DFT results

When Ca2LaZn4Si4 (Immm, No. 71) is calculated with r2SCAN, the energy above hull is 14 meV/atom, the cohesive energy is 3.47 eV/atom, the states at Fermi level is 0.38 per eV per atom, the unenhanced Sommerfeld coefficient is 9.9 mJ/(mol K²) and the density is 4.49 g/cm³.

When CaBi2 (Cmcm) is measured, the Sommerfeld coefficient is 4.11 mJ/(mol K²) (after taking off 0.5 for impurity phases, from 0.9 to 1.8 K, from the heat capacity, on a single crystal). We ran r2SCAN+rVV10 on CaBi2 (I4_1/amd, No. 141) and found that its energy above hull is 12 meV/atom, its cohesive energy is 3.07 eV/atom, its states at Fermi level is 0.29 per eV per atom, its unenhanced Sommerfeld coefficient is 2.07 mJ/(mol K²), its density is 8.30 g/cm³ and its formation energy with spin-orbit coupling is -0.625 eV/atom.